r2SCAN gives Cu3ZnTe4 in P-43m (remark: metallic, and in good metals electrons carry most of the heat) a B/G ratio of 3.86, a longitudinal sound velocity v$_{L}$ of 2.77 km s⁻¹, a shear-wave speed c$_{s}$ of 1.21 km s⁻¹, an average speed of sound of 1.37 km s⁻¹, a T$_{D}$ of 141 K and a κ$_{ph}$,min of 0.35 W/m-K.

r2SCAN predicts that V2C in P-3m1 (at 300 K) has a median group velocity v$_{g}$ of the heat carriers in the most thermally resistive direction of 3.3 km s⁻¹ and a median phonon scattering time for heat-carrying modes in the direction of poorest heat conduction of 31 ps.

r2SCAN predicts that the point defect P$_\text{O}$ in amorphous Zr–O (33.3 at.% Zr and 66.7 at.% O) (mean over sites) (remark: the same calculation in HSE06 failed its lab check; a learned potential made the glass) has a trap level E$_{t}$ − E$_{v}$ (1+/0) of 3.10 eV, an acceptor ionization energy (0/1−) of 2.18 eV and a trap level E$_{t}$ − E$_{v}$ (1+/1−) of 2.64 eV.

HSE06 gives C$_{10}$H$_{16}$O$_{2}$ in Cc a calculated smallest direct band-gap energy E$_{g}$,dir of 5.34 eV and a calculated band gap in the presence of spin-orbit coupling of 5.29 eV.

r2SCAN+rVV10 predicts that Rb2Pd3P2 in C2 has an ε$_{2}$ at 0.5 eV excluding the intraband (Drude) term of 20, an ε$_{2}$ at 0.75 eV excluding the intraband (Drude) term of 17, an ε$_{2}$ at 1 eV excluding the intraband (Drude) term of 11, an ε$_{2}$ at 1.25 eV excluding the intraband (Drude) term of 9.0, an ε$_{2}$ at 1.5 eV excluding the intraband (Drude) term of 6.3 and an ε$_{2}$ at 2 eV excluding the intraband (Drude) term of 7.7.

r2SCAN with spin–orbit coupling predicts that hole carriers in α-ZnP$_{2}$ has a thermopower S with 1e+18 carriers/cm³ at 600 K of 672 μV/K, a thermopower S with 1e+19 carriers/cm³ at 600 K of 474 μV/K, a thermopower S with 1e+20 carriers/cm³ at 600 K of 280 μV/K and a thermopower S with 1e+21 carriers/cm³ at 600 K of 108 μV/K.

r2SCAN+rVV10 gives Rb2CoPt2S4 in C2/m a magnitude of the Co quadrupole coupling constant of 110 MHz, a highest ν$_{NQR}$(Co) of 23.1 MHz, a zz component of the S electric-field-gradient tensor in its principal axis system of 5.95 ×10²¹ V/m², an asymmetry parameter of the electric field gradient at S of 0.98, a magnitude of the S quadrupole coupling constant of 9.98 MHz and a highest ν$_{NQR}$(S) of 5.73 MHz.

r2SCAN predicts that TlNO$_{3}$-III in Pnma has a G of 10.5 GPa, an elastic modulus of 28.2 GPa, a Poisson ratio (ν) of 0.34, a mass per unit volume of 5.87 g/cm3, a bulk modulus under hydrostatic loading of 28.6 GPa and a universal anisotropy of 0.54. As measured, TlNO3 (Pnma) has a density of 5.5 g/cm³ and a bulk modulus of 23.5 GPa.

r2SCAN predicts that YPt$_{2}$CuSi$_{2}$ (yttrium platinum copper silicide) in P$\bar{3}$m1 has a ħω_p (intraband, unscreened) of 6.06 eV, a lowest principal unscreened plasma frequency of 3.20 eV, a first (lowest) plasmon energy of 18.01 eV, a quasi-static Q$_{LSPR}$ (−ε$_{1}$/ε$_{2}$) at 633 nm of 0.35, a total solar absorptance of an opaque surface of 38 % and a T$_{vis}$ of a 10 nm film of 41 %.

HSE06 predicts that S on N's site in γ-Ge3N4 in Fd-3m has a trap level E$_{t}$ − E$_{v}$ (1+/1−) of 3.00 eV and a trap depth E$_{c}$ − E$_{t}$ (1+/1−) of 0.44 eV.

r2SCAN predicts that LaCmZr$_{2}$O$_{7}$ in Imma has a calculated smallest direct band-gap energy E$_{g}$,dir of 3.56 eV.

r2SCAN predicts that Ho$_{5}$Ir$_{4}$Si$_{10}$ (holmium iridium silicide) in P4/mbm has a mass per unit volume of 9.30 g/cm3.

r2SCAN gives A15 Zr$_{3}$Au a bulk modulus B$_{0}$ of 124 GPa.

HSE06 gives BaSi$_{6}$ON$_{8}$ in Imm2 a high-frequency dielectric constant ε$_{∞}$ of 3.87, a refractive index (RI) of 1.97, a birefringence Δn of 0.016, a normal-incidence reflectivity from ε$_{∞}$ of 0.106 and an electronic contribution to the polarizability of 22.3 Å³ per formula unit.

r2SCAN gives intermetallic Mg$_{5}$Zr$_{7}$ in Cm a stiffness coefficient c$_{46}$ of 13.8 GPa.

r2SCAN+rVV10 gives Ag2PdBr8 in C2/m an electron effective mass along an axis tilted 24 degrees from [101] of 0.81 m0, an electron effective mass along an axis tilted 3 degrees from [10$\bar{1}$] of 3.2 m0 and a conduction-band effective mass along b of 4.1 m0.

r2SCAN predicts that intermetallic CaMg$_{2}$Pd$_{9}$ in P4/mmm has a magnitude of the Mg quadrupole coupling constant of 0.346 MHz and a highest ν$_{NQR}$(Mg) of 0.104 MHz.

r2SCAN gives a random solid solution of SrZr$_{0.125}$Sn$_{0.875}$O$_{3}$ in I4/mcm (remark: The cell didn't keep the structure that is given, since the atoms of one kind of site moved 0.38 Å together and its atoms lie 0.29 Å (rms) from their sites, so its values are those of a distorted form) an energy of mixing of -9.3 meV atom⁻¹, a regular-solution coefficient of the mixing energy of -0.425 eV per shared site, a mass per unit volume of 6.24 g/cm3 and a relative excess volume V^E/V$_{Vegard}$ of 0.1 %.

r2SCAN gives Au8Sn3 in C2/m a resistivity–mean free path product along the worst axis of 22.5 ×10⁻¹⁶ Ω m².

r2SCAN gives intermetallic NbFe$_{4}$Sn in F$\bar{4}$3m a magnetic polarization J of 1.23 T and a spin polarization of the density of states at the Fermi level of -14 %.

PBEsol gives FeCo4Si3 in Cmmm a near-Fermi-level density of states (DOS, window half-width ≈ 0.4 eV) of 0.781 states/eV per atom, a spin polarisation near the Fermi level of -24.12 %, a largest atomic spin magnetic moment of 1.367 μ_B, an orbital magnetic moment μ$_{L}$ of the most magnetic species of 0.046 μ_B, a Hill shear modulus of 125.5 GPa and an aggregate Young's modulus Y (VRH) of 321.2 GPa.

rev-vdW-DF2 predicts that a nanosheet of ZrSe$_{2}$ (zirconium selenide) in P$\bar{6}$m2 (2 layers) (remark: doubtful: the result may have an error that comes from the set-up or the analysis) has a surface electron affinity (EA) of 5.59 eV. When ZrSe2 (P-3m1) is measured, the surface electron affinity is 5.02 eV ((001) face, photoemission threshold minus known band gap).

r2SCAN+rVV10 gives CaAl$_{2}$Cl$_{8}$ (calcium aluminum chloride) in I4$_{1}$/acd a B/G ratio of 5.24, a longitudinal sound velocity v$_{L}$ of 3.10 km s⁻¹, a shear-wave speed c$_{s}$ of 1.21 km s⁻¹, an average speed of sound of 1.37 km s⁻¹, a T$_{D}$ of 134 K and a κ$_{ph}$,min of 0.33 W/m-K.

GLLB-SC gives Be2HgZnS4 in Cm an electron effective mass of 0.25 m0.